- Ag1 Ca1 Se3 Y1 (P21/m): DFT (r2SCAN) specific heat cv at 298 K 0.305 kJ/(kg K)
- Se1 Ti1 (P-6m2): DFT (r2SCAN) volume per atom 17.1 Å3/atom [measured: Se1 Ti1 (P63/mmc): volume 17.06 Å³/atom (diffraction)]
- Ge3Te4 (R-3m): r2SCAN+D4 barrier height for layer gliding 1.39 meV/Å²
- CsCa2TaO5 (Immm), on the lattice of RbCa2TaO5: DFT-PBEsol (remark: without LO-TO splitting) top zone-centre optical mode 726 1/cm
- Cu2 Nb1 Si4 Zr1 (P4mm): DFT (r2SCAN) Zr 4d orbital occupancy per atom 3.4, occupied Zr 4d band centre relative to EF -2.46 eV, Nb 4d orbital occupancy per atom 4.6, occupied Nb 4d band centre relative to EF -2.85 eV, Cu 3d orbital occupancy per atom 9.7, occupied Cu 3d band centre relative to EF -3.86 eV
- rock-salt ErAs(100)/cubic SrTiO3(100) junction: r2SCAN+rVV10 minimum interfacial distance 2.56 Å, interface dipole potential step ΔV -0.0119 eV
- Cd1 F8 Mn2 Sr1 (Cmmm): r2SCAN+U average Bader volume of Sr 16.8 Å3, average Bader volume of Cd 14.4 Å3, average Bader volume of Mn 10.7 Å3, average Bader volume of F 16.1 Å3
- Al1 Co1 Ta1 (P-62m): DFT (r2SCAN) Im ε_inter at ħω = 0.5 eV 20, Im ε_inter at ħω = 0.75 eV 20, Im ε_inter at ħω = 1 eV 22, Im ε_inter at ħω = 1.25 eV 29, Im ε_inter at ħω = 1.5 eV 32, Im ε_inter at ħω = 2 eV 29
- monoclinic ScNbO4(110)/rhombohedral GeTe(11-20) interface: r2SCAN+rVV10 with HSE06 band edges valence band discontinuity ΔEv (positive if higher in ScNbO4) -4.00 eV, conduction band discontinuity ΔEc (positive if higher in ScNbO4) 0.43 eV
- Ba5 O21 Si8 (C2/c), electrons as charge carriers: hybrid DFT (HSE06) Seebeck coefficient at 900 K and a carrier concentration of 1e+18 cm⁻³ -531 μV/K, Seebeck coefficient at 900 K and a carrier concentration of 1e+19 cm⁻³ -334 μV/K, Seebeck coefficient at 900 K and a carrier concentration of 1e+20 cm⁻³ -148 μV/K
- Ba2 Fe4 O11 Sm2 (Cmmm): r2SCAN+U (remark: 4f levels left out) computed smallest direct gap 2.58 eV
- Ni1 P2 Sr1 W1 (I-4m2): DFT (r2SCAN) ωp 2.66 eV, root-mean-square Fermi velocity 3.44 ×10⁵ m/s, ρ0λ product 24.6 ×10⁻¹⁶ Ω m², minimum plasma frequency 2.44 eV, largest principal plasma frequency 2.76 eV, ρλ along the most favorable axis 24.4 ×10⁻¹⁶ Ω m²